Task: estimate the r²SCAN result for the (001) surface of Al4TiO8 (C2/m) (ending in O over Al, from the bulk band edges).
Answer: surface ionisation energy 8.69 eV

Task: estimate the r²SCAN result for RhCdF6 (R-3).
Answer: zz component of the Cd electric-field-gradient tensor in its principal axis system -1.17 ×10²¹ V/m², EFG asymmetry parameter η at the Cd site 0.00, zz component of the Rh electric-field-gradient tensor in its principal axis system 24.3 ×10²¹ V/m², EFG asymmetry parameter η at the Rh site 0.00, zz component of the F electric-field-gradient tensor in its principal axis system 17.4 ×10²¹ V/m² and EFG asymmetry parameter η at the F site 0.11

Task: estimate the r2SCAN+rVV10 result for Sn3PbTe4 (Cmmm) (remark: In frozen waves, with the same functional and other k-points, the mode nearest to the one at 48i cm⁻¹ lies at 33i, so that frequency is doubtful; In frozen waves, with the same functional and other k-points, the mode nearest to the one at 47i cm⁻¹ lies at 33i, so that frequency is doubtful).
Answer: elastic bulk modulus 46 GPa

Task: estimate the r2SCAN+rVV10 result for C7H4OBr2 (P21/m).
Answer: V/N 12.5 Å^3/atom
Experiment gives C7H4OBr2 (P21/m) a volume of 12.96 Å³/atom (123 K, diffraction).

Q: What does r2SCAN+rVV10 shifted to the HSE06 gap give for P4N4F8 (P21/c)?
A: The optical absorption edge at 1 μm⁻¹ (direct transitions only) is 7.93 eV, the calculated absorption onset relative to the band gap is 0.82 eV, the optical absorption edge at 10 μm⁻¹ (direct transitions only) is 9.11 eV, the direct contribution to the absorption coefficient at 589 nm is 0.00 per μm and the ideal solar cell efficiency for a 0.5 μm thick absorber with direct absorption only is 0.0 %.

Q: What does r²SCAN give for ZnK4Si2O7 (P-1)?
A: The V/N is 16.7 Å^3/atom.

Task: estimate the r²SCAN result for Ca2Ru2O7 (Ima2).
Answer: average Bader volume per Ca atom 11.9 Å3, average Bader volume per Ru atom 9.8 Å3 and average Bader volume per O atom 12.8 Å3

Task: estimate the r2SCAN+rVV10 shifted to the HSE06 gap result for C4H4CuN2O4Re (P21/c).
Answer: n(589 nm) at 11° from c 1.99, refractive index along the b axis at 589 nm 2.05 and n(589 nm) at 47° from the a axis 2.43

Q: What does r2SCAN+rVV10 with HSE06 band edges give for a N substitutional on Se (NSe) in Bi4P6Se18 (P-1) (2i, frac. coords. 0.3 0.19 0.24, growth conditions minimizing the defect's E_form) (remark: further charges may be stable)?
A: The midgap formation energy is 1.87 eV.

Task: estimate the r2SCAN + SOC result for electrons in YAgP2S6 (P-31c).
Answer: largest ratio of power factor to scattering time at 300 K 19 ×10¹⁰ W/(m K² s), largest ratio of power factor to scattering time at 600 K 34 ×10¹⁰ W/(m K² s) and largest ratio of power factor to scattering time at 900 K 41 ×10¹⁰ W/(m K² s)

Task: estimate the HSE06 result for RbMnBr2Cl (R-3m).
Answer: max. abs. magnetic moment per Mn atom (within atomic spheres) 4.53 μB

Q: What does r²SCAN give for CuRu (P2/m)?
A: The magnetic moment per atom is 0.00 μB per atom.

Q: What does r²SCAN give for monticellite (MgCaSiO4)?
A: The density-of-states mass of conduction electrons is 0.47 m₀, the electron effective density of states (Nc) at 300 K is 8.1e+18 per cm³, the gap to the next-higher conduction band is 1.19 eV, the valence-band hole effective mass is 5.0 m₀, the valence band DOS mass is 8.5 m₀ and the Nv at 300 K is 6.2e+20 per cm³.

Task: estimate the r²SCAN result for Zn4As3P5 (P1).
Answer: E_form -0.27 eV/atom

Task: estimate the MS-B86bl result for the (010) IrCeSb surface (Pnma) (6.8 Å thin film) (remark: doubtful: it includes the strain energy of another functional's geometry).
Answer: E_surf 1.17 J m⁻²

Q: What does r2SCAN+rVV10 with HSE06 band edges give for a missing Li atom (VLi) in C20H44Li2N4 (P-1) (equilibrated with the crystal's decomposition phases)?
A: The formation energy in the 0 charge state with the Fermi level at the valence band maximum is 1.11 eV and the formation energy in the -1 charge state with the Fermi level at the valence band maximum is 2.74 eV.

Q: What does r²SCAN give for In2AgAsSe2 (I-4m2)?
A: The bulk modulus B is 52 GPa.

Q: What does HSE06 give for ThMn3Ba4O12 (R-3m)?
A: The calculated lowest direct bandgap is 4.08 eV and the calculated band gap in the presence of spin-orbit coupling is 4.07 eV.

Task: estimate the HSE06 result for FeCu4Ge2S7 (C2).
Answer: electronic contribution to the dielectric constant 7.53, index of refraction 2.74, birefringence Δn 0.054, optical reflectivity at photon energies below Eg 0.217 and high-frequency polarizability α∞ 42.0 Å³ per formula unit

Task: estimate the r²SCAN result for K3SiF7 (P4/mbm).
Answer: energy above hull (E_hull) 0.0 meV/atom, atomisation energy per atom 4.54 eV/atom and mass per unit volume 2.88 g/cm³

Task: estimate the r²SCAN result for Al2Fr2Sb2O7 (P-3m1).
Answer: zz component of the Sb electric-field-gradient tensor in its principal axis system -32.2 ×10²¹ V/m², EFG asymmetry parameter η at the Sb site 0.00, unsigned quadrupole coupling constant (QCC) of Sb 423 MHz and Sb NQR frequency ν_NQR (highest line) 127 MHz

Q: What does r2SCAN+rVV10 give for BiLa2K3S6 (C2/m)?
A: The E_form is -1.79 eV/atom.

Q: What does r²SCAN give for AgKS2O7 (P-1)?
A: The O 2p PDOS per atom integrated over occupied states is 4.8 and the mean energy of the filled oxygen 2p states measured from the valence band edge is -4.02 eV.

Task: estimate the r2SCAN+rVV10 result for ZnCd2Se3 (Imm2).
Answer: gravimetric heat capacity (T = 300 K) 0.273 kJ/(kg K)

Task: estimate the PBEsol result for Fe5Nb4Sc (P4/mmm) (uniaxial strain ε = +1.2% along [100]).
Answer: V/N 14.0 Å^3/atom

Task: estimate the r2SCAN+U+rVV10 result for MnTa2F12 (P-1).
Answer: mean Mn spin moment together with the spin it induces in its surroundings 5 μB

Q: What does GFN1-xTB (tight binding) give for InAl2P3 (P6322) (ε_biax = -2.4% in the (10-10) plane)?
A: The energy relative to the unstrained structure is 6.581 meV/atom and the average in-plane stress (tensile positive) is -2.393 GPa.

Task: estimate the HISS result for In5N2As2Sb (R3m).
Answer: V/N 23.4 Å^3/atom

Q: What does r²SCAN give for Rh3Bi3O11 (P-1) (remark: the magnetic order is undecided)?
A: The largest local moment is 0.43 μB, the net magnetization is 0.11 T and the magnitude of the spin polarisation of the Fermi-level density of states is 38 %.

Q: What does r2SCAN+rVV10 give for BaSbBr (P21/m)?
A: The zz component of the Ba electric-field-gradient tensor in its principal axis system is -3.05 ×10²¹ V/m², the EFG asymmetry parameter η at the Ba site is 0.73, the unsigned quadrupole coupling constant (QCC) of Ba is 17.4 MHz, the Ba NQR frequency ν_NQR (highest line) is 9.43 MHz, the zz component of the Sb electric-field-gradient tensor in its principal axis system is -49.2 ×10²¹ V/m² and the EFG asymmetry parameter η at the Sb site is 0.18.

Task: estimate the DSH result for BaMgSbF (P4/nmm).
Answer: calculated energy band gap 2.09 eV

Q: What does r2SCAN0 give for AlTa4C3 (P63/mmc)?
A: The polycrystalline shear modulus G is 163 GPa, the isotropic modulus of elasticity E is 406 GPa, the isotropic transverse contraction ratio is 0.243, the single-crystal elastic constant C11 is 480 GPa, the single-crystal elastic constant C12 is 177 GPa and the single-crystal elastic constant C13 is 168 GPa.
Experimentally, it has a shear modulus of 132 GPa (β, 413 MAX phase), a Young's modulus of 324 GPa (β, 413 MAX phase) and a Poisson's ratio of 0.23 (β).